First-principles data

OFR2 gives Tl3AsSe3 in R3m (at 0.5 GPa) a volume of 27.9 Å3/atom. In the lab, Tl3AsSe3 (R3m) at ambient pressure shows a volume of 28.50 Å³/atom (diffraction).

r2SCAN+rVV10 gives TaSe2 in C2/m a position of the reflectivity dip of 400 nm and a R_min at the reflectivity dip of 22 %.

the RPA on a second structure type (on r2SCAN's orbitals) gives half-Heusler MgCuBi in F-43m, #216 a RPA relative energy of the ZrBeSi-type structure of 214 meV/atom.

r2SCAN+rVV10 gives CoNbTe2 in P3m1 an n-type DOS effective mass of 4.3 mₑ, a conduction-band effective DOS at 300 K of 2.2e+20 cm^-3, an energy separation to the next conduction band of 1.07 eV, a valence-band hole effective mass of 2.0 mₑ, a hole density-of-states effective mass of 3.8 mₑ and an effective density of states in the valence band at 300 K of 1.9e+20 cm^-3.

HSE06 predicts that YPd4Cu2Si in R-3m, #166 (biaxially strained by -1.5% in the (0001) plane) has a volume of 15.1 Å3/atom.

r2SCAN+rVV10 predicts that the Mo(110)/ZnAl2O4(001) (spinel type) interface (remark: this method failed a lab check: a work of adhesion's change between two substrates) has an interface separation energy of 1.24 J m⁻², a min(W_sep, 2γ_metal) of 1.24 J m⁻² and a wetting angle of 129 °.

r2SCAN gives Sr2Pd3Sb2 in C2/m, #12 a Pd–Sb nearest-neighbor distance of 2.68 Å, a shortest Pd–Pd bond length of 2.83 Å and a Sr–Pd nearest-neighbor distance of 3.25 Å.

r2SCAN predicts that CaCrIn5 in P4/mmm, #123 has a reflectance (λ = 450 nm) of 68 %, a reflectance (λ = 550 nm) of 68 %, a reflectance (λ = 633 nm) of 68 % and a reflectance (λ = 650 nm) of 68 %.

r2SCAN+rVV10 predicts that Na2ReCl6 in R-3, #148 has an in-plane (ab) hole effective mass of 3.1 mₑ and a hole effective mass along the c axis of 3.5 mₑ.

r2SCAN gives a (312) slab of Hf3P in I-4, #82 a surface energy γ of 2.13 J m⁻².

r2SCAN+rVV10 gives a (110) slab of La3InTe6 in Cmc2_1, #36 (terminated by Te over LaTe) an outward displacement of the outermost Te atoms relative to the slab centre of -0.01 Å.

DD-RSH-CAM gives v_S in K5AgO2S in P4/mmm, #123 (remark: further charges may be stable) a (2+/+) thermodynamic transition level above the valence band edge of 2.63 eV, a (2+/+) thermodynamic transition level below the conduction band edge of 2.07 eV, a (+/0) thermodynamic transition level above the valence band edge of 3.59 eV and a (+/0) thermodynamic transition level below the conduction band edge of 1.11 eV.

r2SCAN gives a (101) slab of YMn2Si2 in I4/mmm, #139 (terminated by Y over Mn) a work function Φ of 2.96 eV.

r2SCAN gives TiTaCuC in R3m, #160 a basal-plane ρλ of 19.22 10⁻¹⁶ Ω m² and a ρλ figure of merit for c-axis transport of 33.80 10⁻¹⁶ Ω m².

r2SCAN predicts that BaSrSn4 in P2/m has an average volume of barium atoms by Bader partitioning of 30.0 Å³, an average volume of strontium atoms by Bader partitioning of 22.3 Å³ and an average volume of tin atoms by Bader partitioning of 38.7 Å³.

r2SCAN predicts that CaPd3PtB in P6/mmm, #191 has a DOS(E_F) of 0.30 per eV per atom.

r2SCAN+rVV10 gives the Hf(0001)/HfO2(111) (baddeleyite structure) interface (remark: this method failed a lab check: a work of adhesion's change between two substrates) an interface separation energy of 2.29 J m⁻², a min(W_sep, 2γ_metal) of 2.29 J m⁻² and a wetting angle of 87 °.

r2SCAN shifted to the HSE06 gap predicts that Li4SnSe4 in Pnma, #62 has a refractive index n (λ → ∞) of 2.24, an electronic contribution to the dielectric constant of 5.04, a refractive index at a wavelength of 589 nm of 2.40, an optical anisotropy Δn in the long-wavelength limit of 0.112, a birefringence at a wavelength of 589 nm of 0.167 and an absorption threshold for vertical transitions at α = 1 μm⁻¹ of 2.73 eV.

r2SCAN predicts that cesium metaphosphate in Pnma, #62 has an E_hull of 13 meV/atom, a cohesive energy per atom of 4.96 eV/atom and a D_calc of 3.55 g/cm3.

LDA gives TaPt in P4/mmm, #123 (remark: doubtful: it includes the strain energy of another functional's geometry) an E_form of -0.67 eV/atom.

evGW0@r2SCAN predicts that Na6Si2O7 in P2/c has a computed smallest valence-to-conduction band gap at the same k-point of 6.630 eV.

LDA gives Ba2ZnSeO6 in Fm-3m, #225 a volume of 12.5 Å3/atom.

BLYP predicts that a (010) film of PtNi2 (about 11 Å thick) has a work function Φ of 5.03 eV.

r2SCAN with HSE06 band edges predicts that Li_Ca in K2NiF4-type dicalcium silicate (remark: further charges may be stable) has a ZPL (e⁻ capture at q = 0) of 5.20 eV, a relaxation energy for electron capture in charge state 0 of 1.15 eV, an avg. phonon energy (e⁻ capture at q = 0) of 72 meV, a lower limit of the Huang-Rhys parameter for electron capture at q = 0 of 15.9, a classical barrier for nonradiative electron capture in the 0 charge state of 3.58 eV and an E_em (radiative e⁻ capture, initial charge 0) of 4.05 eV.